Calculations on Ag1 As2 Ba2 Li1 (space group P-6m2, No. 187) with DFT (PBE) yield a crystallographic density Dx of 5.35 g/cm3, an energy relative to competing phases of 1 meV atom⁻¹ and a crystal binding energy relative to isolated atoms of 3.21 eV/atom.
With vdW-DF-cx, we obtain for Be1 F4 Tl2 (space group P3, No. 143) a crystallographic density Dx of 6.56 g/cm3 and an energy relative to competing phases of 44 meV atom⁻¹.
Calculations on Si3O5F2 (space group Ama2) with DD-RSH-CAM yield a calculated bandgap energy of 12.8 eV.
Calculations on Cl1 O6 Ta1 Te2 (space group P-1, No. 2) with DD-r²SCANH with spin-orbit coupling yield a calculated bandgap energy of 4.7 eV.
With DFT (PBE), we obtain for substitutional Hg on the In site in In1 N3 Sc2 (space group P-3m1, No. 164) (+3% biaxial strain in the (0001) plane (cubic {111}), 1 in 4 substituted) a calculated widest band gap in the vicinity of the Fermi level of 1.093 eV and a calculated energy gap between occupied and unoccupied states of 0.000 eV.
With DFT (PBEsol), we obtain for fcc Au ((001) in-plane biaxial strain of +1%) an intrinsic resistivity at 300 K of 2 μΩ-cm. Experimentally, unstrained Au (Fm-3m) has a resistivity of 2.19 μΩ cm (293 K).
Calculations on rock-salt BaSe with DFT-LDA yield a B0 of 44 GPa. In experiments on it, the bulk modulus is 41.5 GPa.
With DFT (r2SCAN), we obtain for Al2 Au2 Sr1 (space group P4/nmm, No. 129) a solar absorptance of a flat surface of 29 %, a plasmonic quality factor −ε1/ε2 at 633 nm of 0.73, a reflectance (633 nm) of 67 %, a light transmittance τv of a layer of thickness 10 nm under daylight illumination of 29 %, a difference in %R between polarizations (λ = 633 nm) of 10 points and a median-to-maximum ratio of the plasma frequencies along the three principal axes of 1.
Calculations on Li11Si6As5Te22 (space group C2) with hybrid DFT (HSE06) yield a calculated smallest direct gap of 1.57 eV.
With DFT (PBE), we obtain for FeZrF6 (space group Fm-3m) a crystallographic density Dx of 3.13 g/cm3, an energy relative to competing phases of -17 meV atom⁻¹ and a crystal binding energy relative to isolated atoms of 5.32 eV/atom.
With DFT (PBEsol), we obtain for B1 In1 N2 (space group P-4m2, No. 115) ((001) in-plane biaxial strain of +0.5%) a volume of 10 Å^3/atom.
With DFT (r2SCAN), we obtain for Nb4 O5 (space group Cmmm, No. 65) (ISPIN = 1) a volume of 12 Å^3/atom. Experiment gives Nb4 O5 (P42/nmc) a volume of 11.83 Å³/atom (diffraction).